DFT results

| crystal | symmetry | case | theory | result | measured |
|---|---|---|---|---|---|
| HfLa2N2S2 | I4/mmm | - | r2SCAN meta-GGA | shear modulus 71.6 GPa; Young's modulus 179 GPa; Poisson ratio 0.25; density 6.86 g/cm³; hydrostatic bulk modulus 115 GPa; universal anisotropy index 0.68 | - |
| Sn2AgMgSr | I-4m2 | - | MS0 | density of states within about 0.2 eV of the Fermi level 0.217 states/eV per atom | - |
| Nb2CaO6 | Pbcn | - | vdW-DF-cx | energy of formation -2.98 eV per atom | formation enthalpy -2664 kJ/mol (powder, 298.15 K) |
| NASICON-type CsZr2P3O12 | - | at 300 kelvin | r2SCAN meta-GGA | lattice thermal conductivity (a) 1.9 W/(m K); lattice thermal conductivity (b) 1.9 W/(m K); lattice thermal conductivity (c) 2.2 W/(m K) | - |
| Cd7S2Te5 | R3m | - | DFT-LDA | energy of formation -0.42 eV per atom | - |
| AlPt9V2 | P4/mmm | - | r2SCAN meta-GGA | states at the Fermi level 0.61 per eV per atom | - |
| SiC | R-3m | - | r2SCAN meta-GGA | density 3.043 g/cm³; mean distance to the nearest neighbour 1.761 Å; lattice constant a 3.083 Å; lattice constant c 15.96 Å; mean distance from the Si site to its 3 nearest neighbours 1.898 Å | SiC (4H, P63mc): density 3.2 g/cm³ |
| La4As3S | Cmmm | - | r²SCAN+rVV10 | interband ε2 (0.5 eV) 1.2; interband ε2 (0.75 eV) 0.40; interband ε2 (1 eV) 0.25; interband ε2 (1.25 eV) 0.35; interband ε2 (1.5 eV) 1.4; interband ε2 (2 eV) 6.1 | - |
| MnSr3N3 | P63/m | -1% equibiaxial strain in (0001) | DFT (PBEsol) | density of states within about 0.4 eV of the Fermi level 0.476 states/eV per atom; largest spin moment on one atom 0.994 μB; energy relative to the unstrained cell 1.332 meV/atom; mean in-plane stress, positive in tension -1.138 GPa | - |
| AlRe3Sc2 | P63/mmc | - | r2SCAN meta-GGA | states at the Fermi level 0.62 per eV per atom | - |
| NixMg1−xTa2O6 (x = 0.25) | P42/mnm | substitutionally disordered alloy | r²SCAN+U | mean sizes of spin moments in atomic spheres (Ni) 1.71 μB | - |
| GaPdF6 | P-1 | - | r2SCAN meta-GGA | elastic constant (C11) 83.7 GPa; elastic constant (C12) 2.7 GPa; elastic constant (C13) 39.6 GPa; elastic constant (C22) 77.0 GPa; elastic constant (C23) 40.3 GPa; elastic constant (C33) 108 GPa | - |